Calculated properties

- delafossite CoPdO2, +4.5% shear strain between [1-100] and [0001]: HSE12s calculated band gap E_g 0.00 eV; vs measured: unstrained CoPdO2 (R-3m): band gap = 0 eV (a metal, no gap)
- RbCsSe5 (P212121): DD-RSH-CAM with spin-orbit coupling calculated band gap E_g 2.09 eV
- FrRb2I2Br (Cm): hybrid DFT (HSE06) calculated band gap E_g 4.65 eV
- TiCu6Si2S9 (Imm2): hybrid DFT (HSE06) calculated band gap E_g 1.47 eV